magnesium metasilicate [R32, No. 155], at 8 GPa; evGW0@r2SCAN; theoretical smallest direct gap 9.338 eV [experiment: MgSiO3 (enstatite, Pbca) at ambient pressure: band gap 8.8 eV (300 K, normal-incidence specular reflectance)]
HfNZr [P3m1, No. 156], treated as non-magnetic; r²SCAN; shear modulus G 83.7 GPa; Young's modulus 216 GPa
C₅H₆N₂O₅ [P-1, No. 2]; r2SCAN+rVV10; N 2p PDOS per atom integrated over occupied states 3.7; occupied N 2p band center relative to the valence band maximum -6.01 eV
CaMg2Zn6 [P6/mmm]; r²SCAN; atomic volume 18.1 Å³ per atom
Ba5Mg4Zn4 [I4/m]; r²SCAN; elastic tensor component C16 2.2 GPa
B₂Ca₃Rh₇ [R-3m, No. 166]; r²SCAN; real relative permittivity (n² − k²) at 633 nm -13; optical dielectric constant (imaginary part, 633 nm) 17
potassium hexafluoroplumbate [P-3m1, No. 164]; r²SCAN; bulk modulus B0 30 GPa
Al₂Br₈Fe [C2/m, No. 12]; HSE; magnitude of the largest Fe magnetic moment within atomic spheres 3.65 μB
lead(IV) sulfide [Pa-3, No. 205], conduction electrons; r2SCAN + SOC (remark: The undoped crystal's own electrons and holes change the coefficient by 10 μV/K or more up to 10¹⁸ per cm³ at 600 K and up to 10¹⁹ at 900 K, and the second set's often at heavier doping and lower temperature too. Those values, of which some even have their sign reversed, hang on the gap, and on giving electrons and holes the same relaxation time. r2SCAN usually makes a gap too narrow. HSE06 gives these bands a gap of 1.00 eV); thermopower at 900 K for a doping level of 1e+18 cm⁻³ 260 uV/K; thermopower at 900 K for a doping level of 1e+19 cm⁻³ -328 uV/K; thermopower at 900 K for a doping level of 1e+20 cm⁻³ -384 uV/K; thermopower at 900 K for a doping level of 1e+21 cm⁻³ -190 uV/K
wittichenite (BiCu₃S₃); vdW-DF3-opt2; enthalpy of formation -0.26 eV per atom [experiment: formation enthalpy -209.9 kJ/mol, or -0.3108 eV/atom (powder, 298 K, EMF with solid electrolyte)]
Ag2In2GeSe6 [Cc], holes; HSE06 + SOC; thermopower at 600 K for a doping level of 1e+18 cm⁻³ 667 uV/K; thermopower at 600 K for a doping level of 1e+19 cm⁻³ 469 uV/K; thermopower at 600 K for a doping level of 1e+20 cm⁻³ 280 uV/K; thermopower at 600 K for a doping level of 1e+21 cm⁻³ 124 uV/K
Ba₁₀Bi₇O₃₀Sb₃ [P-1, No. 2], interstitial H, in the growth regime where the defect forms most readily; r2SCAN with HSE06 band edges (remark: further charges may be stable); energy of defect formation with the Fermi level at the gap centre 1.06 eV
GeS₂Se₂Sr₂ [Ama2, No. 40]; r2SCAN+rVV10; bulk modulus B0 40 GPa
CoV₇ [I4/mmm, No. 139]; r²SCAN; V 3d PDOS per atom integrated over occupied states 4.0; vanadium 3d band centre (filled states only, Fermi level at zero) -1.50 eV; Co 3d PDOS per atom integrated over occupied states 7.8; cobalt 3d band centre (filled states only, Fermi level at zero) -2.44 eV
Sn₄V₆Zr [R-3m, No. 166]; r²SCAN; Fermi-level density of states 0.44 per eV per atom
Ca₄MgN₆Si₂ [Fddd, No. 70], at a temperature of 600 K; r²SCAN; lattice thermal conductivity along the a axis within a single 100 nm grain 3.3 W m-1 K-1; κL ∥ b (within one 100 nm grain) 1.7 W m-1 K-1; κL along c in a single 100 nm grain 1.7 W m-1 K-1
Sc3Pd2Ge4 [C2/m], Al substituting for Ge (9-fold site), 1 in 12; HSE; density of states within about 0.4 eV of the Fermi energy 0.328 states/eV per atom
amorphous Si$_{26.5}$Y$_{9.8}$O$_{56.1}$N$_{7.7}$; a learned potential; density (d) 3.154 g/cc; number density 72.553 atoms/nm³; average coordination number of the cations 4.636
C₁₄H₁₅N₃OS [P2₁, No. 4]; r2SCAN+rVV10; atomic volume 9.1 Å³ per atom
BaMg3Zn2 [C2/m]; r²SCAN; volume-normalized absorption cross section of a small nanosphere in water (400–700 nm) 19 μm²/μm³; volume-normalized absorption cross section of a small nanosphere in water (700–1350 nm) 4.6 μm²/μm³
hexagonal Hf(0001)/monoclinic V₂O₅(001); r2SCAN+rVV10 (remark: this method failed a lab check: work of separation); work of separation per unit area 5.15 J m-2
CuGa₂IrLa [P4/nmm, No. 129]; r²SCAN; Vzz at the La nucleus -4.29 ×10²¹ V/m²; quadrupole asymmetry parameter for lanthanum 0.00; La quadrupolar coupling magnitude 21.4 MHz; highest NQR transition frequency for La 4.58 MHz; Vzz at the Cu nucleus -0.79 ×10²¹ V/m²; quadrupole asymmetry parameter for copper 0.00
HoMn2O5 [Pbam]; r2SCAN+U; enthalpy of formation -2.70 eV per atom
Ir₂NiSi (101) [I4/mcm, No. 140], top layer Ir, then NiSi; r²SCAN; surface relaxation Δz of the outer Ir atoms (relative to the slab center, outward positive) -0.15 Å